Formula  Symmetry  Case  experiment  Functional  Remark  Result
Li4Se3S  P3m1  -  -  MACE-MPA-0 (machine-learned potential)  -  energy of formation -0.88 eV/atom
ScCo2Ga3  P6/mmm  -  -  DFT-r2SCAN  -  width of hyperbolic range 0.00 eV; mean interband ε2 from 800 to 2500 nm 35
orthorhombic RhPSe  Pbca, no. 61  -  -  DFT-r2SCAN  -  mean Bader basin volume (Rh) 15.5 Å³; mean Bader basin volume (P) 15.2 Å³; mean Bader basin volume (Se) 19.8 Å³
orthorhombic HfTe6Cl6  Pbcm, no. 57  -  -  r2SCAN+rVV10  -  hole mass (along c) 0.88 m_e; hole mass (along a) 4.6 m_e; hole mass (along b) 21 m_e
C6H12CuN6O10  P-1  -  -  r2SCAN+U+rVV10  -  energy above hull 308 meV/atom; density 2.09 g/cm³
tetragonal Mn5Si3  I4mm, no. 107  -  Mn5Si3 (P63/mcm): density 6.02 g/cm³ (X-ray)  DFT-r2SCAN  -  shear modulus 86.3 GPa; Young's modulus 209 GPa; Poisson ratio 0.21; density 6.21 g/cm³; hydrostatic bulk modulus 120 GPa; universal anisotropy index 0.73
C38H40Cl6N6O2S2  P-1  -  -  r2SCAN+D3(BJ)  doubtful: the cell isn't fully relaxed  lowest optical phonon at the zone centre (negative if imaginary) 31.25 cm⁻¹
tetragonal Ti5MoBi2  I4/mmm, no. 139  -  -  DFT-r2SCAN  -  states at the Fermi level 0.91 per eV per atom
Ni2C  Pnnm  -  -  DFT-r2SCAN  -  density 7.67 g/cm³; energy above competing phases 173 meV/atom; cohesive energy 5.47 eV/atom; states at Fermi level 0.21 per eV per atom
monoclinic CsLiSnAs2  C2/m, no. 12  -  -  r2SCAN+rVV10  -  mean electron mass 0.18 m_e
tetragonal WFe4Al5  P4/mmm, no. 123  -  -  DFT-r2SCAN  -  plasma frequency 3.19 eV; rms Fermi velocity 3.70 ×10⁵ m/s; resistivity times mean free path 19.4 ×10⁻¹⁶ Ω m²; lowest plasma frequency 2.76 eV; highest plasma frequency 3.38 eV; resistivity times mean free path along best axis 16.9 ×10⁻¹⁶ Ω m²
orthorhombic TaCoSi  Pnma, no. 62  -  -  r2SCAN + SOC  The undoped crystal's own electrons and holes change the coefficient by 10 μV/K or more up to 10²¹ per cm³ at 300 K, up to 10²¹ at 600 K and up to 10²¹ at 900 K, and the second set's often at heavier doping and lower temperature too. Those values, of which some even have their sign reversed, hang on the overlap, and on giving electrons and holes the same relaxation time. HSE06 gives these bands no gap  undoped carriers of each sign (300 K) 6e+20 per cm³; undoped carriers of each sign (600 K) 8.1e+20 per cm³; undoped carriers of each sign (900 K) 1.2e+21 per cm³
monoclinic LaRhGa11  C2/m, no. 12  -  -  DFT-r2SCAN  -  states at the Fermi level per eV per atom of its element (La 5d) 0.43; states at the Fermi level per eV per atom of its element (La 4f) 0.17; states at the Fermi level per eV per atom of its element (Rh 4d) 0.41; states at the Fermi level per eV per atom of its element (Ga 4s) 0.091; states at the Fermi level per eV per atom of its element (Ga 4p) 0.22
AuCrO2  P63/mmc  -  -  LDA+U  not the ground state  lowest optical phonon at the zone centre (negative if imaginary) 56.75 cm⁻¹
orthorhombic RuIr  Pmma, no. 51  -  -  DFT-r2SCAN  -  volume 13.8 Å³/atom
tetragonal TiAlN2(001) [rock salt (100)]/hexagonal LaBr3(10-11) interface  -  -  -  r2SCAN+rVV10  -  shortest distance across 2.72 Å; interface dipole -2.28 eV
a-HfO2 with a largely disordered Cd overlayer, with 2 interfacial O atoms per nm²  -  -  -  DFT-r2SCAN  a learned potential made the glass; this method failed its lab check  effective work function 4.580 eV
Ag(001) bonded to MgSiN2(010)  -  -  -  r2SCAN+rVV10 with HSE06 band edges  -  electron barrier 2.91 eV
tetragonal MnFe2ZnN  P4/mmm, no. 123  -  -  DFT-PBEsol  -  energy of formation -0.26 eV/atom
monoclinic C2H4As4  Cc, no. 9  -  -  rVV10  -  volume 16.0 Å³/atom
BaAl(BO3)F2  P63/m  -  BaAl(BO3)F2 (P-62c): optical gap 7.52 eV (UV absorption edge)  DFT-HSE06  -  computed least direct gap 8.52 eV; computed band gap with spin-orbit coupling 8.29 eV
orthorhombic TaVO5  Pnma, no. 62  -  -  DFT-HSE06  doubtful: it includes the strain energy of another functional's geometry  energy of formation -2.76 eV/atom
tetragonal CsBaBi  P4/nmm, no. 129  at 3 GPa  -  DFT-r2SCAN  -  bulk modulus 23 GPa
HfOs on Si(110)  -  -  -  r2SCAN with HSE06 band edges  this method failed its lab check  electron barrier 0.30 eV; hole barrier 0.82 eV
cinnabar (HgS)  P3121  -  bulk modulus 19.4 GPa (cinnabar, diamond-anvil powder XRD)  r2SCAN+rVV10  -  bulk modulus 25 GPa
CsKSnO3  C2/c  -  -  DFT-r2SCAN  -  electron mass (at 3° from c) 0.38 m_e; electron mass (along b) 0.45 m_e; electron mass (at 3° from the normal to the bc plane) 0.53 m_e
rhombohedral Cu2NiSn3S8  R-3m, no. 166  -  -  DFT-r2SCAN  -  energy of formation -0.50 eV/atom
monoclinic Hf2ZrZn  P2/m, no. 10  -  -  DFT-r2SCAN  -  field gradient Vzz (Zr) 3.29 ×10²¹ V/m²; field gradient's asymmetry (Zr) 0.84; quadrupole coupling size (Zr) 14.0 MHz; highest NQR line (Zr) 3.80 MHz; field gradient Vzz (Zn) -0.84 ×10²¹ V/m²; field gradient's asymmetry (Zn) 0.89
Ti2WRu  Fm-3m  -  -  DFT-PBEsol  -  elastic constant C44 57.95 GPa; Drude plasma energy (mean over directions) 7.256 eV; resistivity times mean free path, ρλ (mean over directions) 6.063 10⁻¹⁶ Ω m²; Poisson's ratio (Hill average) 0.357; longitudinal speed of sound in a polycrystal 5.371 km/s; transverse speed of sound in a polycrystal 2.533 km/s
orthorhombic Si2H6S  Pbcn, no. 60  -  -  r2SCAN+rVV10  -  hole mass (along a) 4.9 m_e; hole mass (along c) 11 m_e; hole mass (along b) 20 m_e
ScVP  Pnma  -  -  DFT-r2SCAN  -  elastic constant (C44) 126 GPa; elastic constant (C55) 93.1 GPa; elastic constant (C66) 132 GPa
Y2Ir3Pd2B4  Fmmm  -  -  DFT-r2SCAN  -  electrons per atom (filled shells, B 2p) 2.5; band centre from the Fermi level (filled shells, B 2p) -4.77 eV